Q: What does DFT (PBEsol) give for hexagonal diamond elemental silicon in P63/mmc (+3% equibiaxial strain in (10-10), other strain components zero)?
A: The elastic strain energy is 24.66 meV atom⁻¹ and the average in-plane stress (σxx + σyy)/2 (tensile > 0) is 6.228 GPa.

Q: What does r2SCAN+rVV10 give for C15H15N3OS in P-1?
A: The number of 2p electrons per nitrogen atom in filled states is 3.5, the occupied N 2p band center relative to the valence band maximum is -6.01 eV, the number of 3p electrons per sulfur atom in filled states is 4.4 and the occupied S 3p band center relative to the valence band maximum is -1.35 eV.

Task: estimate the r2SCAN+rVV10 result for Be2(BO3)(OH)·H2O in P1.
Answer: V/N 8 Å³/atom

Task: estimate the r2SCAN+rVV10 result for K2SrTh4Mg6P6N4S in I4/mmm.
Answer: density 4.88 g/cc, signed distance to the hull of all other phases (positive above) 48 meV atom⁻¹ and cohesion energy 4.85 eV atom⁻¹

Q: What does DFT (r2SCAN) give for Zr5Sn3Se in P63/mcm?
A: The unscreened free-electron (Drude) plasma energy is 2.33 eV, the lowest bare plasma energy over all polarisations is 1.98 eV, the energy of the lowest plasmon mode is 16.86 eV, the solar absorptance at zero transmittance is 49 %, the visible light transmittance of a 10 nm film is 28 % and the spectral width of the hyperbolic regime is 0.00 eV.

Q: What does r2SCAN+rVV10 give for BN in P-6m2?
A: The V/N is 9 Å³/atom.
Experiment gives BN (F-43m) a volume of 5.91 Å³/atom (diffraction).

Task: estimate the r2SCAN+rVV10 result for Ga2TeSe2 in Cc.
Answer: hole band mass in a direction inclined at 10° to [001] 0.32 m0, hole eff. mass (10° from bc-plane normal) 1.4 m0 and hole effective mass along the b axis 2.2 m0

Task: estimate the DFT (r2SCAN) result for TiAl7 in Fm-3m.
Answer: intrinsic resistivity at 300 K 19 uOhm cm

Task: estimate the r2SCAN with HSE06 band edges result for the oxygen self-interstitial in benitoite-type KMgP3O9 (remark: further charges may be stable).
Answer: 300 K emission peak width (FWHM) for capture of a CBM electron by the -1 charge state 0.93 eV

Task: estimate the DFT (PBEsol) result for Zn2GeSeS3 in Cm.
Answer: minimum optical phonon frequency ω_min at the Γ point (imaginary modes negative) 86.33 cm⁻¹, mean high-frequency relative permittivity 6.666 and mean long-wavelength refractive index 2.582

Task: estimate the DFT (r2SCAN) result for CaBe2(PO4)2 in P21/c.
Answer: hole effective mass at 16° from [10−1] 7.4 m0, hole effective mass along the b axis 13 m0 and hole effective mass at 20° from [101] 17 m0

Q: What does r2SCAN+rVV10 give for Hf2PS2 in R-3m?
A: The DOS at the Fermi level (SOC included) is 0.27 per eV per atom and the E_coh (SOC) is 6.09 eV atom⁻¹.

Q: What does HSE06 + SOC give for holes in PbB4O7 in Pmn21?
A: The maximum PF/τ at 300 K is 6.1 ×10¹⁰ W/(m K² s), the maximum PF/τ at 600 K is 19 ×10¹⁰ W/(m K² s) and the maximum PF/τ at 900 K is 33 ×10¹⁰ W/(m K² s).

Q: What does HSE06 + SOC give for tungstenite (tungsten(IV) sulfide) in P63/mmc?
A: The intrinsic carrier concentration ni at T = 900 K is 9.7e+15 cm^-3.

Task: estimate the r2SCAN shifted to the HSE06 gap result for KYP2S6 in P-1.
Answer: refractive index in the long-wavelength limit 2.24, high-frequency dielectric constant 5.01, index of refraction at 589 nm 2.34, static electronic birefringence 0.201, refractive-index anisotropy at 589 nm 0.224 and V-number 17

Task: estimate the r2SCAN+U+rVV10 result for FeNF2 in C2/m (remark: without LO-TO splitting).
Answer: highest optical phonon frequency at Γ 2407 cm⁻¹